First-principles data

Ga(HF2)F2 in P21/c by PET-MAD, harmonic, on a structure that the potential relaxed and DFT didn't => lowest Γ-point optical phonon frequency from a machine-learned potential (negative if imaginary) 98 cm-1, highest Γ-point phonon frequency without LO-TO splitting (machine-learning potential) 1516 cm-1, lowest vibrational wavenumber among modes that double the unit cell (machine-learned force field, negative when imaginary) 34 cm-1, largest imaginary phonon frequency from a machine-learning potential (given as negative, 0 if none) 0 cm-1, highest phonon wavenumber calculated with a machine-learning force field 1895 cm-1, average phonon frequency from a machine-learning interatomic potential 465 cm-1
orthorhombic Sc2ZrO5 in No. 63 by PET-MAD, harmonic, on a structure that the potential relaxed and DFT didn't => lowest Γ-point optical phonon frequency from a machine-learned potential (negative if imaginary) 114 cm-1, highest Γ-point phonon frequency without LO-TO splitting (machine-learning potential) 730 cm-1, lowest vibrational wavenumber among modes that double the unit cell (machine-learned force field, negative when imaginary) 57 cm-1, largest imaginary phonon frequency from a machine-learning potential (given as negative, 0 if none) 0 cm-1, highest phonon wavenumber calculated with a machine-learning force field 799 cm-1, average phonon frequency from a machine-learning interatomic potential 366 cm-1
A-type gadolinium oxide by a learned potential, harmonic, on a structure that the potential relaxed and DFT didn't => lowest Γ-point optical phonon frequency from a machine-learned potential (negative if imaginary) 107 cm-1, highest Γ-point phonon frequency without LO-TO splitting (machine-learning potential) 482 cm-1, lowest vibrational wavenumber among modes that double the unit cell (machine-learned force field, negative when imaginary) 66 cm-1, largest imaginary phonon frequency from a machine-learning potential (given as negative, 0 if none) 0 cm-1, highest phonon wavenumber calculated with a machine-learning force field 580 cm-1, average phonon frequency from a machine-learning interatomic potential 288 cm-1 [expt.: Gd2O3 (Ia-3): highest zone-centre phonon 569 cm⁻¹ (powder, Raman)]
monoclinic PdOsS3 in No. 10 by PET-MAD, harmonic, on a structure that the potential relaxed and DFT didn't => lowest Γ-point optical phonon frequency from a machine-learned potential (negative if imaginary) -6 cm-1, highest Γ-point phonon frequency without LO-TO splitting (machine-learning potential) 493 cm-1, lowest vibrational wavenumber among modes that double the unit cell (machine-learned force field, negative when imaginary) -22 cm-1, largest imaginary phonon frequency from a machine-learning potential (given as negative, 0 if none) -22 cm-1, highest phonon wavenumber calculated with a machine-learning force field 493 cm-1